Ni4Rh2Zn [C2/m] / r2SCAN with spin–orbit coupling / μ₀M_spin 0.61 T
K2Nd(NO3)5·2H2O [Fdd2], (010) slab, outermost layer H (out of KOH), subsurface H, O, KO (out of KOH), N, 2 O, O, O, O, O, N, NdNO, N, O, O, O, O, 2 O, N, KOH, H, O, O, H, KOH and N, from the bulk band edges / r2SCAN meta-GGA (remark: 4f levels left out) / surface ionization potential (IP) 6.2 eV
RhCoPt2 [R-3m], (11-20) slab, 8.1 Å film / DFT (PBEsol) / mean nearest-neighbour (NN) spacing 2.529 angstrom / vertical distance between the film's topmost and bottommost nuclei 6.646 angstrom / shortest interatomic distance 2.412 angstrom
Nb4Ru [C2/m] / DFT (PBEsol) / ΘD (elastic) 369.6 K [measured: Nb0.8Ru0.2 (alloy, Im-3m): Debye temperature = 330 K]
ScTe [R-3m] / r2SCAN+rVV10 / cell volume per atom 25 Å^3/atom [measured: ScTe (P63/mmc): volume = 24.71 Å³/atom (293 K, diffraction)]
Gd2GeBr2 [P-3m1] / r2SCAN+rVV10 shifted to the HSE06 gap / static refractive index n(0) 3.44 / electronic part of the relative permittivity (εel) 11.8 / refractive index n (λ = 589 nm) 2.49 / zero-frequency electronic birefringence Δn(0) 1.026 / optical anisotropy Δn (589 nm) 1.340 / optical absorption edge at 1 μm⁻¹ (direct transitions only) 0.79 eV
NaBi [P4/mmm] / r2SCAN+rVV10 / cell volume per atom 28 Å^3/atom
PbMnO(BO3) [Pnma] / r2SCAN+U / formation energy -2.1 eV per atom
Sr2MgPt4Zn3 [P-4m2] / r2SCAN meta-GGA / computed band gap with SOC 0.00 eV
ZrMoAl6 [P4/mmm] / r2SCAN meta-GGA / absorption cross section per unit volume of a small sphere in water from 400 to 700 nm 7.8 μm²/μm³ / absorption cross section per unit volume of a small sphere in water from 700 to 1350 nm 2.7 μm²/μm³
Th5PSe4 [I4/mmm] / r2SCAN+rVV10 / electronic DOS at the Fermi energy 0.64 per eV per atom
RbLuBeS3 [Cmcm] / r2SCAN meta-GGA / a-axis hole mass mh,a 0.31 m_e / effective mass of holes in the c direction 3.5 m_e / effective mass of holes in the b direction 8.2 m_e
NaCu4As2 [R-3m] / r2SCAN meta-GGA / elastic constant C11 149 GPa / elastic constant C12 86.7 GPa / elastic constant C13 25.8 GPa / elastic constant C33 65.3 GPa / elastic constant C44 16.9 GPa / elastic constant C14 14.0 GPa
SrLa3Te4 [Pm-3m] / r2SCAN+rVV10, from the optical spectrum / plasma frequency ωp of the free electrons 4.31 eV
HfNiPdZn [F-43m] / r2SCAN meta-GGA / real relative permittivity (n² − k²) at 633 nm -0.25 / imaginary part of the dielectric constant at a wavelength of 633 nm 9.1
monoclinic hafnium oxide, complex of Hf-site Lu and Hf-site Y / HSE06 hybrid DFT / ε(0/2−) − Ev 1.11 eV / Ec − ε(0/2−) 4.57 eV
Si2BP [Pca2_1] / HSE06 hybrid DFT / computed direct band gap 0.42 eV
Mn4AuC2As [P-6m2] / r2SCAN meta-GGA / compression modulus 165 GPa
MgCd2SeTe2 [C2] / MS1 / cell volume per atom 29 Å^3/atom
AgMg2InSe4 [Cm], interstitial H / r2SCAN+rVV10 with HSE06 band edges (remark: further charges may be stable) / ε(+/−) − Ev 1.07 eV / Ec − ε(+/−) 0.09 eV
Ba2SrCl6 [P-62m], +3% shear strain between [1-100] and [0001] / r2SCAN meta-GGA / minimum optical phonon frequency ω_min at the Γ point (imaginary modes negative) 54.40 1/cm / mean high-frequency relative permittivity 3.099 / n∞ (orientational average) 1.760
Zr6PdPt [I4/mmm] / r2SCAN meta-GGA / per-atom electron population of the occupied Zr(4d) states 3.1 / occupied Zr 4d band center relative to the Fermi level -1.63 eV / per-atom electron population of the occupied Pd(4d) states 9.2 / occupied Pd 4d band center relative to the Fermi level -3.79 eV / per-atom electron population of the occupied Pt(5d) states 8.9 / occupied Pt 5d band center relative to the Fermi level -4.16 eV
K2Na2TiTe4 [C222], +2% biaxial strain in the (100) plane / HISS / computed min. direct gap 2.618 eV / strain energy 1.417 meV atom⁻¹ / ⟨σ∥⟩ (tension positive) 0.266 GPa
CaY2Te4 [Imma] / r2SCAN+rVV10 / rms displacement u_rms of Ca along [100] at T = 298 K 0.105 angstrom / u_rms(Ca) along b at 298 K 0.111 angstrom / root-mean-square displacement of calcium along the c axis at 298 K 0.110 angstrom / rms displacement u_rms of Y along [100] at T = 298 K 0.099 angstrom / u_rms(Y) along b at 298 K 0.108 angstrom / root-mean-square displacement of yttrium along the c axis at 298 K 0.102 angstrom